Within HSE06, AlNaSe₂ (No. 122) is found to have an average electron effective mass of 0.23 m₀.
Ga₅As₃Se₃(133̄) surface (No. 8) was studied in r²SCAN, where its γ_surf equals 0.7 J/m^2.
A dilute Al solute in D024 Pd₃Zr (No. 194) was studied in r²SCAN (remark: it replaces Zr; with a chemical potential of -2.91 eV for the replaced atom), where its E_sol relative to the pure solute element equals -2.39 eV.
Within r²SCAN, La2Si3O9 (P63/m) (at 300 K) is found to have an a-axis κ_ph within one 100 nm crystallite of 2.5 W/mK, a b-axis lattice thermal conductivity of a single 100 nm grain of 2.5 W/mK and a grain-interior phonon thermal conductivity parallel to c at 100 nm grain size of 2.2 W/mK.
Gd₂Ba₂Si₄O₁₃ (No. 15) was studied in r2SCAN shifted to the HSE06 gap, where its refractive index at 589 nm for light polarized at 27° to a equals 1.73, its principal index of refraction at λ = 589 nm with vibration direction 13° from c equals 1.74 and its RI at 589 nm (along b) equals 1.75.
AuAg₃Ca₂(001) surface (No. 8) (top layer CaAg, then Ag) was studied in r²SCAN, where its work function Φ equals 3.2 eV.
Within HSE06, Ti4Co4Ge7 (I4/mmm) is found to have a calculated E_gap of 0.0 eV.
Ta₂Si₃C₄Ge (No. 119) was studied in r²SCAN (remark: without LO-TO splitting), where its highest-frequency Γ mode without LO–TO splitting equals 741 cm^-1.
Within HSE06, scandium incorporated on the hafnium sublattice (ScHf) in monoclinic HfO₂ (No. 14) is found to have a spin magnetic moment in the 0 charge state of 1 Bohr magnetons and a spin magnetic moment in the -1 charge state of 0 Bohr magnetons.
Within r²SCAN, Ga₂MnSeS₃ (No. 1) is found to have a phonon free energy at 50 K of 38 meV/atom, a phonon free energy at 100 K of 34 meV/atom, a phonon free energy at 200 K of 17 meV/atom, a phonon free energy at 600 K of -134 meV/atom and a phonon free energy at 1000 K of -357 meV/atom.
matlockite-type PbBrF was studied in r²SCAN, where its C33 equals 32.9 GPa, its C44 equals 19.8 GPa and its C66 equals 29.2 GPa.
Within r2SCAN+rVV10, NbLiKBr₆ (No. 15) is found to have a main component V_zz of the EFG tensor at K of -0.44 ×10²¹ V/m², a η_Q(K) of 0.71, a size of the K NMR quadrupolar coupling C_Q of 0.641 MHz, a max. NQR freq. (K) of 0.347 MHz, a main component V_zz of the EFG tensor at Li of 0.011 ×10²¹ V/m² and a η_Q(Li) of 0.75.
Within r²SCAN, CaLaPd2Al4 (Amm2) is found to have a N(E_F) of 0.56 per eV per atom.
Within r²SCAN, AlNi₂Nb₂ (No. 65) is found to have an absorptive part of the interband relative permittivity at 0.5 eV of 51, an absorptive part of the interband relative permittivity at 0.75 eV of 41, an absorptive part of the interband relative permittivity at 1 eV of 37, an absorptive part of the interband relative permittivity at 1.25 eV of 33, an absorptive part of the interband relative permittivity at 1.5 eV of 28 and an absorptive part of the interband relative permittivity at 2 eV of 27.
V₂CuO₆ (No. 2) (-0.5% uniaxial strain parallel to [001]) was studied in WC, where its largest on-site spin moment equals 0.550 Bohr magnetons. Experimentally, V2CuO6 (P-1) has an ordered moment of 0.72 μB (for Cu, assuming one of two possible magnetic structures, extrapolated to 0 K, by neutron diffraction, on a powder).
Mo₃W₂Ta₃(010) surface (No. 71) (t_film = 9.0 Å) was studied in r2SCAN+SOC, where its work function Φ equals 4.7 eV.